Computed values

| Compound | Space group | Case | Theory | Mean atomic volume [Å3/atom] | experimental value |
|---|---|---|---|---|---|
| MgCoPt6O12 | Pmmm | - | r²SCAN+U | 11 | - |
| WGaCl6 | F-43m | - | PBEsol | 27 | - |
| CaGa3Al | I4mm | at 2 GPa | SevenNet-0 (machine-learned potential) | 20 | - |
| C4H6O2S2 | P-1 | - | r²SCAN+rVV10 | 10 | volume = 10.92 Å³/atom (153 K, diffraction) |
| 8H-carborundum | P6_3mc | +1.5% uniaxial deformation along [0001] | r²SCAN | 10 | unstrained SiC (8-layer polytype, P63mc): volume = 10.34 Å³/atom (diffraction) |
| Nb2VCN2 | Amm2 | - | r²SCAN | 10 | - |
| Co2Zr2TaN5 | Cm | - | r²SCAN | 11 | - |
| ZnScInS3 | Cmcm | - | r²SCAN | 22 | - |